Calculated properties

When the praseodymium neodymium antimonide PrNdSb2 (R-3m) is calculated with PBEsol, Reuss's bound at 300 K, the Reuss bulk modulus at 300 K by PBEsol is 58.9 GPa.

We ran DFT (r2SCAN) on Rb3BiO4 (P2/c) and found that its net magnetic moment is 0.00 μB per atom.

We ran r²SCAN+rVV10 on intermetallic BaAc2Pd2Pt (Cmcm) and found that its density is 9.76 g/cm³, its energy above competing phases is 0 meV/atom, its cohesive energy is 5.02 eV/atom and its states at Fermi level is 0.53 per eV per atom.

We ran DFT (r2SCAN) on the calcium actinium sulfide CaAc2S4 (I-42d) and found that its net magnetic moment is 0.00 μB per atom.

We ran r²SCAN, of the electrons alone on the lithium lutetium hafnium telluride LiLuHfTe4 (P2/m) and found that its refractive index is 3.258 and its birefringence is 0.952.

When B11 TiAu is calculated with DFT (PBEsol), the resistivity from phonons at 300 K (in the basal plane) is 12.52 μΩ cm, the resistivity from phonons at 300 K (along c) is 29.72 μΩ cm, the electron-phonon coupling constant λ is 0.229 and the electrons' mean free path at 300 K is 9.135 nm.

When the lithium radium bromide LiRaBr3 (Pm-3m) is calculated with r²SCAN, of the electrons alone, at long wavelengths, the birefringence is 0.000 and the refractive index is 1.893.

When intermetallic W3Nb2 (I4/mmm) is calculated with DFT (PBEsol), the density is 15.02 g/cm³, the mean distance to the nearest neighbour is 2.753 Å, the lattice constant a is 3.185 Å, the lattice constant c is 16.07 Å and the mean distance from the Nb site to its 8 nearest neighbours is 2.790 Å.

When the hafnium tungsten nitride HfWN (P3m1) is calculated with DFT (PBE), the density of states within about 0.2 eV of the Fermi level is 0.298 states/eV per atom and the mean Fermi velocity is 6.444 10⁵ m/s.

We ran hybrid DFT (HSE06) on a two-dimensional (2D) nanosheet of Bi1 Sb1 Se1 Te2 (bilayer, 180° twist, Te on top of Sb) and found that its calculated smallest direct gap is 0.830 eV.

We ran DFT (PBEsol) on NiH (Fm-3m) and found that its density of states within about 0.2 eV of the Fermi level is 0.392 states/eV per atom, its mean Fermi velocity is 4.313 10⁵ m/s, its shear modulus (Hill average) is 76.58 GPa, its Young's modulus (Hill average) is 206.2 GPa, its elastic constant C11 is 313.6 GPa and its elastic constant C12 is 178.4 GPa.

When O2H4SeBr2 (P1) is calculated with PET-MAD, harmonic (on a structure that the potential relaxed and DFT didn't), the lowest optical phonon at Γ (negative if imaginary) by a learned potential is 55 cm⁻¹, the highest phonon at Γ without the LO shift by a learned potential is 3687 cm⁻¹, the lowest phonon among the waves that double the cell (negative if imaginary) by a learned potential is -14 cm⁻¹ and the top of the phonon spectrum by a learned potential is 3698 cm⁻¹.

When calcium thioaluminate (I-4) is calculated with DFT (PBEsol), the lowest optical phonon at the zone centre (negative if imaginary) is 113.7 cm⁻¹, the mean electronic relative permittivity is 5.071, the long-wavelength refractive index (mean over directions) is 2.252 and the birefringence (extraordinary less ordinary index) is -0.075.

We ran hybrid DFT (HSE06) on Ag1 C1 N1 O1 (Cmcm) and found that its calculated band gap is 3.21 eV. In experiments on it, the optical gap is 4.0 eV (optical).

When MgSbI2 (P-3m1) is calculated with rev-vdW-DF2, the formation energy is -0.78 eV per atom.

When the cesium lutetium fluoride CsLu2F7 (Cmmm) (gap: own, wavelength: 165, thickness: 500) is calculated with r²SCAN with independent particles and r²SCAN's gap, the electronic permittivity by independent particles is 2.38.

We ran r²SCAN+rVV10 on BaOsO5 (Cm) (no spin) and found that its density is 6.21 g/cm³ and its cohesive energy is 5.29 eV/atom.

When F2 Hg3 S2 (I2_13) is calculated with DD-r²SCANH with spin-orbit coupling, the calculated band gap is 3.73 eV.

When face-centered cubic aluminium is calculated with DFT (PBE), the density of states within about 0.4 eV of the Fermi level is 0.406 states/eV per atom, the Drude plasma energy (mean over directions) is 12.47 eV and the resistivity times mean free path, ρλ (mean over directions) is 5.003 10⁻¹⁶ Ω m². Experiment gives it a plasma energy of 14.98 eV and a product of resistivity and mean free path of 7.6 10⁻¹⁶ Ω m² (single crystal, by Fuchs' model, residual resistivity against thickness).

When CsLiBrCl (P4/nmm) is calculated with r²SCAN+rVV10, the net magnetic moment is 0.00 μB per atom.

We ran DFT (PBEsol) on the magnesium rhodium phosphide Mg4Rh7P6 (Im-3m) and found that its volume is 14.0 Å³ per atom. In the lab, it shows a volume of 14.18 Å³/atom (diffraction).

We ran hybrid DFT (HSE06) on the lithium barium indium arsenide LiBaInAs2 (Cccm) and found that its net magnetic moment is 0.00 μB per atom.

We ran r²SCAN+U on Co3Mn7O16 (Pm) and found that its density is 5.09 g/cm³ and its energy above competing phases is -4 meV/atom.

We ran self-consistent phonons (a learned potential corrected by r²SCAN, on DFT's structure as the potential relaxed it when warm) on F2 S1 Sr2 (P-3m1) (temperature: 300) and found that its lowest static frequency in the superlattice at 300 K by SCPH in a potential corrected to r2SCAN is 36 cm⁻¹, its static frequency of the softest mode that doubles the cell at 300 K by SCPH in a potential corrected to r2SCAN is 62 cm⁻¹, its static frequency of the lowest optical mode at Γ at 300 K by SCPH in a potential corrected to r2SCAN is 100 cm⁻¹, its anharmonicity σ at 300 K by SCPH in a potential corrected to r2SCAN is 0.27, its volume at 300 K by SCPH in a potential corrected to r2SCAN is 21.03 Å³ per atom and its vibrational free energy at 300 K by SCPH in a potential corrected to r2SCAN is -10.8 meV per atom.

When a two-dimensional (2D) nanosheet of Bi1 Ge1 Sb1 Te4 (R3m) (1 monolayer) is calculated with rev-vdW-DF2 (remark: doubtful), the surface electron affinity is 4.99 eV.

We ran PET-OMat-S (machine-learned potential) on Cd2 Hg1 Se1 Te2 (I-4m2) and found that its lowest optical phonon at the zone centre (negative if imaginary) is 27.08 cm⁻¹.

We ran DFT (r2SCAN) on the magnesium beryllium fluoride MgBe2F6 (P1) and found that its density is 2.37 g/cm³, its energy above competing phases is 59 meV/atom and its cohesive energy is 5.18 eV/atom.

When the rubidium erbium oxide RbErO2 (R-3m) is calculated with DFT (r2SCAN) (remark: 4f moments left out), the net magnetic moment is 0.00 μB per atom.

We ran DFT (r2SCAN) on rock-salt zirconium(III) nitride ((001) biaxial strain, ε = -3%) and found that its volume is 11.5 Å³ per atom. Experiment gives unstrained ZrN (Fm-3m) a volume of 11.99 Å³/atom (diffraction).

When titanium(I) bromide (P-3m1) is calculated with rev-vdW-DF2, the density is 5.01 g/cm³, the energy above competing phases is 133 meV/atom and the states at Fermi level is 0.80 per eV per atom.

We ran LAK on L12 scandium trialuminide (pressure: 10 GPa) and found that its volume is 15.8 Å³ per atom.

We ran DFT (r2SCAN) on the zirconium tungsten nitride ZrWN (P3m1) and found that its lowest optical phonon at the zone centre (negative if imaginary) is 123.2 cm⁻¹, its resistivity from phonons at 300 K (in the basal plane) is 27.25 μΩ cm, its resistivity from phonons at 300 K (along c) is 19.98 μΩ cm, its electron-phonon coupling constant λ is 0.551 and its electrons' mean free path at 300 K is 5.590 nm.